trigonal Zr8In4CN3 (P-3m1); DFT-r2SCAN; ΔHf -1.13 eV atom⁻¹
rhombohedral MgCaO2 (R-3m); LDA+U; lowest ω_opt(Γ) (< 0 if imaginary) 220.6 cm^-1; mean clamped-ion dielectric constant 3.633; n∞ (orientational average) 1.906; linear birefringence (e-ray index minus o-ray index) -0.004
orthorhombic K2CuVS4 (Fddd), mobile holes (h⁺); HSE06 + spin-orbit coupling; thermoelectric power (TEP) at 300 K with doping of 1e+18 per cubic centimetre 662 uV/K; thermoelectric power (TEP) at 300 K with doping of 1e+19 per cubic centimetre 464 uV/K; thermoelectric power (TEP) at 300 K with doping of 1e+20 per cubic centimetre 269 uV/K; thermoelectric power (TEP) at 300 K with doping of 1e+21 per cubic centimetre 100 uV/K
monoclinic Sr2NpTiO6 (C2/m); DFT-r2SCAN; electron effective mass m* 2.50 m_e
amorphous Sb48Ga8Te44; r²SCAN+rVV10 (remark: a learned potential made the glass; this method failed its lab check; its conductivities tend to be low); thermal conductivity at 600 K from Allen-Feldman theory 0.152 W/m-K
triclinic Fr3CuAg2Bi2 (P-1), P-1 configuration, 33% heteroatomic pairs; DFT-PBEsol; K0 17 GPa
monoclinic C2H4N2O2 (P2_1/c); r²SCAN+D3(BJ); cell volume per atom 8.7 Å³ per atom; vs experimental value: volume 8.97 Å³/atom (100 K, diffraction)
Mo3WO12 (Cm), +2% biaxial strain in the (001) plane; SOGGA11 (remark: doubtful); harmonic mean of the directional hole effective masses 2.173 m_e
La3Y2Ga3O12 (Ia-3d); DFT-r2SCAN; ΔE(VB1–VB2) 0.00 eV
trigonal ScMo3Fe8 (P3m1); DFT-r2SCAN; nearest-neighbour Fe–Fe distance 2.39 Å; minimum Mo–Fe interatomic distance 2.70 Å; minimum Sc–Fe interatomic distance 2.84 Å
monoclinic Ba8ZnSn2 (C2/m); DFT-r2SCAN; K0 15 GPa
monoclinic MnFeF4 (P2_1/c); r²SCAN+U; hole effective mass along a* 13 m_e; b-axis hole mass mh,b 23 m_e
rhombohedral RbTmS2 (R-3m); r²SCAN+rVV10; Vzz(Rb) -7.65 ×10²¹ V/m²; EFG asymmetry (Rb) 0.00; magnitude of the Rb quadrupole coupling constant 24.7 MHz; highest-frequency Rb NQR line 12.3 MHz
trigonal SrOs2O6 (P-31m); DFT-PBEsol (remark: doubtful: the gap is so narrow that the bands may be crossed or inverted); theoretical minimum direct band gap 0.185 eV
β-AgI (P63mc); r²SCAN+rVV10; theoretical energy gap 1.79 eV; vs experimental value: band gap 2.8 eV (wurtzite, 300 K)
cubic K3SeF (Pm-3m); HSE06@PBE; theoretical energy gap 3.25 eV